DFT results

r2SCAN meta-GGA gives Al4Co5La2Pt (Cmmm) (remark: doubtful) an average volume per atom of 16.1 Å3/atom.
r2SCAN meta-GGA gives Al2Sc2Zn15 (R-3m) an average volume per atom of 15.1 Å3/atom.
r2SCAN meta-GGA predicts that Al5CaCu2 (Immm) has an average volume per atom of 17.1 Å3/atom.
r2SCAN+rVV10 gives Ag3AuGe2Mg2Te8 (P-4) an average volume per atom of 31.2 Å3/atom.
r2SCAN meta-GGA predicts that Fe3Al2Sn4 (Cmcm) has an average volume per atom of 17.8 Å3/atom.
r2SCAN+rVV10 gives PdSbTe (P21/c) an average volume per atom of 24.7 Å3/atom. Experimentally, PdSbTe (P213) has a volume of 23.27 Å³/atom (diffraction).
r2SCAN meta-GGA predicts that MnNi9Zn2 (P4/mmm) has an average volume per atom of 11.0 Å3/atom.
r2SCAN meta-GGA gives Ca2TiRh4As3 (P-4m2) an average volume per atom of 17.7 Å3/atom.
r2SCAN meta-GGA predicts that Bi2CaO6Si (R3) has an average volume per atom of 12.8 Å3/atom.
r2SCAN+rVV10 gives HfK3Sc3Se8 (R-3m) an average volume per atom of 26.9 Å3/atom.
rev-vdW-DF2 predicts that AlIr2Si (Fm-3m) has an average volume per atom of 13.6 Å3/atom.
r2SCAN meta-GGA predicts that HfPtZn2 (Cmcm) has an average volume per atom of 16.3 Å3/atom.